Simulation summary

According to r2SCAN with HSE06 band edges, a vacancy on the oxygen sublattice in calcium orthostannate (Ca₂SnO₄) in No. 74 (Wyckoff site 8h, x = 0, y = 0.04, z = 0.25) (remark: further charges may be stable) has a charge-state transition level (2+/+) referenced to the VBM of 2.29 eV, a charge-state transition level (2+/+) under the CBM of 1.45 eV, a charge-state transition level (+/0) referenced to the VBM of 2.57 eV and a donor ionization energy (+/0) of 1.16 eV. At the DFT (r2SCAN) level, intermetallic Sc₂Pd₄GaAl in No. 164 shows a Drude plasma frequency of 4.97 eV, an RMS Fermi velocity of 4.97 ×10⁵ m/s, a figure of merit ρ0λ of 10.9 ×10⁻¹⁶ Ω m², a minimum unscreened plasma frequency of 3.81 eV, a max. plasma freq. of 5.46 eV and a ρλ along the most favorable axis of 9.25 ×10⁻¹⁶ Ω m². According to r2SCAN+D3(BJ), Pd3InCu2 in P-3m1 has a DOS near EF (about ±0.2 eV) of 0.458 states/eV per atom. According to r2SCAN+rVV10, AmSb in Fm-3m has an interband ε2 at 3 eV of 5.5 and an interband ε2 at 5 eV of 9.9. According to DFT (r2SCAN), Sc₂Ir₅InSi₂ (scandium iridium indium silicide) in No. 127 has a shear modulus G of 106 GPa, a modulus of elasticity of 273 GPa, a ν of 0.28, a D_calc of 12.9 g/cm^3, a B of 209 GPa and a universal elastic anisotropy index of 0.05. At the optB88-vdW level, Rb3Sb2Br9 in P-3m1 shows a V/N of 36 Å³ per atom. In experiments on Rb3Sb2Br9 (P-3m1), the volume is 37.89 Å³/atom (diffraction). According to PBEsol+DMFT, intermetallic Co₂AlSn in No. 123 (P4/mmm atomic arrangement with 67% mixed pairs) has a max. long-lived d moment (PM state) of 0.344 μ_B, a largest instantaneous d-shell magnetic moment of 1.344 μ_B and a quasi-particle mass in units of the bare band mass of 1.686. According to HSE06 + SOC, CB electrons in silver hexafluorophosphate (AgPF₆) in No. 225 has a thermopower at 600 K for a doping level of 1e+18 cm⁻³ of -525 uV/K, a thermopower at 600 K for a doping level of 1e+19 cm⁻³ of -328 uV/K and a thermopower at 600 K for a doping level of 1e+20 cm⁻³ of -147 uV/K. At the r2SCAN+SOC level, the (110) surface of LaYAgZn in P4mm (10.2 Å film) (remark: doubtful: it includes the strain energy of another functional's geometry) shows a surface energy γ of 1.0 J/m2. According to HSE06+D3(BJ), NbW₃Se₅Te₃ in No. 156 has a DOS near EF (about ±0.4 eV) of 0.198 states/eV per atom. At the HSE06 + SOC level, LiBaGe₂ (lithium barium germanide) in No. 62 shows an undoped a-axis Seebeck coefficient at 300 K of 4 uV/K, an undoped a-axis Seebeck coefficient at 600 K of 8 uV/K, an undoped a-axis Seebeck coefficient at 900 K of 12 uV/K, a Seebeck tensor component Sbb at 300 K without doping of -2 uV/K, a Seebeck tensor component Sbb at 600 K without doping of -4 uV/K and a Seebeck tensor component Sbb at 900 K without doping of -5 uV/K. At the r2SCAN+rVV10 level, RbCuIn₂Br₈ (rubidium copper indium bromide) in No. 148 shows an electron effective mass for density of states calculations of 0.39 m_0, an effective DOS Nc (T = 300 K) of 6.1e+18 cm^-3, a splitting between the lowest and second-lowest conduction bands of 0.61 eV, an effective mass (holes) of 17 m_0, a valence band DOS mass of 17 m_0 and a valence-band effective DOS at 300 K of 1.8e+21 cm^-3. At the DFT (r2SCAN) level, indium titanate (In₂TiO₅) in No. 62 (calculated at 300 K) shows a κ_lat of 5.2 W/(m K), a κL (isotopically pure) of 5.2 W/(m K), a phonon thermal conductivity for a grain size of 100 nm of 3.5 W/(m K), a thermal diffusivity of the lattice of 1.9 mm²/s, an isochoric heat capacity Cv of 2.70 MJ/(m³ K) and a specific-heat-weighted anharmonic phonon linewidth in percent of frequency of 3.5. According to r2SCAN+rVV10, Cs₂Si₂Te₂Se₃ in No. 198 has a D_calc of 3.86 g/cm^3, an energy above the lowest-energy combination of other phases of 37 meV per atom and an E_coh of 3.51 eV per atom. At the r2SCAN+rVV10 level, K₂Pa₂PuTe₆ (potassium protactinium plutonium telluride) in No. 12 shows a magnetic moment per atom of 0.7 Bohr magnetons per atom. At the r2SCAN + SOC level, TaTe4 in P4/mcc (remark: The undoped crystal's own electrons and holes change the coefficient by 10 μV/K or more up to 10²¹ per cm³ at 300 K, up to 10²¹ at 600 K and up to 10²¹ at 900 K, and the second set's often at heavier doping and lower temperature too. Those values, of which some even have their sign reversed, hang on the overlap, and on giving electrons and holes the same relaxation time. r2SCAN can close a real gap. HSE06 gives these bands no gap) shows a thermopower S (undoped, T = 300 K) of -6 uV/K, a thermopower S (undoped, T = 600 K) of -11 uV/K and a thermopower S (undoped, T = 900 K) of -13 uV/K.